DFT results

C3NbRuW in Amm2, orthorhombic / DFT-HSE06 / D(E) averaged from about 0.2 eV below to about 0.2 eV above EF: 0.184 states/eV per atom
BaH6Si in R-3m, rhombohedral / DFT-r2SCAN / hole effective mass mh* in the (001) plane: 1.2 mₑ / mh* along c: 0.72 mₑ
F6NbRb2 in P-3m1, trigonal, (01-11) face, outermost layer 2 F, subsurface F, from the bulk band edges / DFT-HSE06 / surface electron affinity χ: 2.4 eV
MgCrPuO6 in P21/c / DFT-r2SCAN / mh* along c: 8.5 mₑ
B15CaK7O30Y2 in R32, rhombohedral / DFT-r2SCAN / electron DOS effective mass: 0.64 mₑ / effective conduction band density of states (300 K): 1.3e+19 cm^-3 / ΔE to next CB: 0.92 eV / hole effective mass: 7.0 mₑ / density-of-states mass md* for holes: 11 mₑ / valence band effective density of states Nv at 300 K: 9.5e+20 cm^-3
Ti2MnPdSb2 in R3m / DFT-r2SCAN / C11: 171 GPa / C12: 68.3 GPa / C13: 60.9 GPa / C33: 180 GPa / C44: 49.5 GPa / C14: -9.5 GPa
ZrO2 in Pbcn, no spin / DFT-r2SCAN / V/N: 12 Å³ per atom [expt.: ZrO2 (P21/c): volume = 11.73 Å³/atom (298 K, diffraction)]
ZnAlCr4S8 in F-43m / DFT-r2SCAN / rigidity modulus: 44.7 GPa / Young's modulus of elasticity: 115 GPa / lateral contraction ratio ν: 0.29 / mass density: 3.69 g/cm³ / bulk modulus of elasticity: 90.2 GPa / universal anisotropy: 0.21
C11H6F5NO2 in P-1, triclinic / r2SCAN+rVV10 shifted to the HSE06 gap / RI at 589 nm (vibration direction 18° from a): 1.47 / refractive index at 589 nm nearly normal to the ac plane: 1.80 / RI at 589 nm (18° from the c axis): 2.10
defect chalcopyrite Al2Se4Zn / derived from r2SCAN and from the RPA on formation and cohesion (on r2SCAN's orbitals) / discrepancy in energy of formation between the random-phase approximation and the exchange-correlation functional: 0.07 eV per atom
FeSi2Zr2 in P4/mbm, tetragonal, (100) face, film 12.3 angstroms in thickness / DFT-r2SCAN / workfunction: 3.7 eV
Na4Cu2S3 in I41/a / DFT-r2SCAN / mean Na Bader volume: 10.1 Å³ / mean Cu Bader volume: 22.6 Å³ / mean S Bader volume: 38.5 Å³
B2PrRu3 in P6/mmm, hexagonal / DFT-r2SCAN / interband ε2 at 0.5 eV: 55 / interband ε2 at 0.75 eV: 59 / interband ε2 at 1 eV: 56 / interband ε2 at 1.25 eV: 37 / interband ε2 at 1.5 eV: 19 / interband ε2 at 2 eV: 15
AgAu2BaGa2 in P-3m1, trigonal / DFT-r2SCAN / rigidity modulus: 25.2 GPa / Young's modulus of elasticity: 67.4 GPa / lateral contraction ratio ν: 0.34 / mass density: 9.54 g/cm³ / bulk modulus of elasticity: 67.9 GPa / universal anisotropy: 0.71
CGaNSc3 in P-3m1, trigonal / DFT-r2SCAN / Js: 0.032 T / P(EF): -1 %
CsCmPo2 in R-3m / DFT-HSE06 / theoretical energy gap: 1.7 eV
GaS3Y in Ama2, orthorhombic, S antisite on the Ga site (S_Ga), growth conditions giving the lowest defect formation energy / r2SCAN+rVV10 with HSE06 band edges (remark: further charges may be stable) / defect formation energy at mid-gap: 1.31 eV
GeAsSe in Pnna, Br on Se's site / DFT-HSE06 (remark: further charges may be stable) / (+1/-1) charge transition level above the VBM: 1.63 eV / (+1/-1) charge transition level below the CBM: 0.68 eV
BaFe2GeN2 in P21/m / DFT-r2SCAN / principal EFG component Vzz at the Ge site: 9.46 ×10²¹ V/m² / EFG asymmetry (Ge): 0.96 / absolute value of the nuclear quadrupole coupling constant of germanium: 44.8 MHz / max. NQR freq. (Ge): 6.87 MHz
C16H9MnO6 in P-1, triclinic / r2SCAN+rVV10 / Mn 3d orbital occupancy per atom: 5.9 / normalized first moment of the occupied Mn 3d projected density of states about the VBM: -1.31 eV / H 1s orbital occupancy per atom: 0.6 / normalized first moment of the occupied H 1s projected density of states about the VBM: -6.15 eV / C 2p orbital occupancy per atom: 2.6 / normalized first moment of the occupied C 2p projected density of states about the VBM: -4.91 eV
Sn2O(CN2) in Pccn, 119Sn Mössbauer spectrum / DFT-r2SCAN / Sn Mössbauer isomer shift with respect to CaSnO3 or SnO2: 3.00 mm/s / Mössbauer quadrupole splitting of tin: 2.10 mm/s / principal EFG component Vzz at the Sn site: -25.1 ×10²¹ V/m² / EFG asymmetry (Sn): 0.24
Ag2CaCl6Cs2 in C2/m, monoclinic / DFT-HSE06 / theoretical minimum direct band gap: 4.52 eV / theoretical Eg (with SOC): 4.40 eV
Br6InK2U in C2/m, monoclinic / r2SCAN+U / valence band effective density of states Nv at 300 K: 9.4e+20 cm^-3 / separation of the two highest valence bands in the VBM spin channel: 0.00 eV / energy spacing ΔE between the α- and β-spin valence-band tops: 1.21 eV
Ni2Zr in Cmcm, orthorhombic / DFT-r2SCAN / bulk modulus K: 175 GPa
Cd3SSe2 in Cc, monoclinic, mobile holes (h⁺) / r2SCAN with spin–orbit coupling / thermoelectric power at 600 K and a carrier density of 1e+18 cm⁻³: 632 uV/K / thermoelectric power at 600 K and a carrier density of 1e+19 cm⁻³: 435 uV/K / thermoelectric power at 600 K and a carrier density of 1e+20 cm⁻³: 246 uV/K / thermoelectric power at 600 K and a carrier density of 1e+21 cm⁻³: 104 uV/K
CrN3Sr2 in P-1, triclinic, missing Cr atom (v_Cr) / r2SCAN with HSE06 band edges / number of unpaired electrons (q = +2): 0.00 / number of unpaired electrons (q = +1): 1
AlInS3 in Cmc21, orthorhombic / r2SCAN+rVV10 / nearest-neighbour bond length d(Al–S): 2.22 Å / nearest-neighbour bond length d(In–S): 2.54 Å
Hf2N4Zr in Cmcm, orthorhombic, CB electrons / r2SCAN with spin–orbit coupling (remark: The undoped crystal's own electrons and holes change the coefficient by 10 μV/K or more up to 10¹⁸ per cm³ at 300 K, up to 10¹⁹ at 600 K and up to 10²⁰ at 900 K, and the second set's often at heavier doping and lower temperature too. Those values hang on the gap, and on giving electrons and holes the same relaxation time. r2SCAN usually makes a gap too narrow. HSE06 gives these bands a gap of 0.72 eV) / thermoelectric power at 600 K and a carrier density of 1e+18 cm⁻³: -105 uV/K / thermoelectric power at 600 K and a carrier density of 1e+19 cm⁻³: -220 uV/K / thermoelectric power at 600 K and a carrier density of 1e+20 cm⁻³: -154 uV/K / thermoelectric power at 600 K and a carrier density of 1e+21 cm⁻³: -43 uV/K
AgNiSe2 in R-3m, rhombohedral / DFT-r2SCAN / Ag 4d orbital occupancy per atom: 9.8 / Ag 4d-band center vs. EF (occupied states): -4.15 eV / Ni 3d orbital occupancy per atom: 8.6 / Ni 3d-band center vs. EF (occupied states): -2.55 eV / Se 4p orbital occupancy per atom: 4.7 / Se 4p-band center vs. EF (occupied states): -3.58 eV
AlHO5S in C2/c, monoclinic, mobile holes (h⁺) / HSE06 with spin–orbit coupling / thermoelectric power at 900 K and a carrier density of 1e+18 cm⁻³: 814 uV/K / thermoelectric power at 900 K and a carrier density of 1e+19 cm⁻³: 615 uV/K / thermoelectric power at 900 K and a carrier density of 1e+20 cm⁻³: 417 uV/K / thermoelectric power at 900 K and a carrier density of 1e+21 cm⁻³: 219 uV/K
N2W in Fd-3m, cubic, (100) face / r2SCAN+rVV10 (remark: may be polar) / surface energy: 2.2 J/m²
BaNb2O6 in Pbam, orthorhombic / r2SCANh / theoretical energy gap: 3.9 eV [expt.: BaNb2O6 (C2221): band gap = 3.84 eV (powder, diffuse reflectance)]